Simulation summary

When Ir7Sc3B2 (Cmmm, No. 65) is calculated with r2SCAN, the N(E_F) with SOC is 0.48 per eV per atom and the atomization energy per atom with SOC is 6.50 eV atom⁻¹.
When NbTaZnO6 (P-31c, No. 163) is calculated with r2SCAN, the O-site V_zz is 3.45 ×10²¹ V/m², the asymmetry parameter η of the O EFG tensor is 0.25, the magnitude of the O quadrupole coupling constant is 2.13 MHz and the highest O NQR frequency is 0.632 MHz.
We ran r2SCAN on Mg3RuPd2Sn3 (P-62m) and found that its Mg-site V_zz is 0.59 ×10²¹ V/m², its asymmetry parameter η of the Mg EFG tensor is 0.12, its magnitude of the Mg quadrupole coupling constant is 2.83 MHz, its highest Mg NQR frequency is 0.846 MHz, its Ru-site V_zz is 10.7 ×10²¹ V/m² and its asymmetry parameter η of the Ru EFG tensor is 0.00.
When scandium arsenide (P63/mmc, No. 194) is calculated with HSEsol, the theoretical E_gap is 0.00 eV. When ScAs (Fm-3m) is measured, the band gap is 0 eV (metallic, no gap).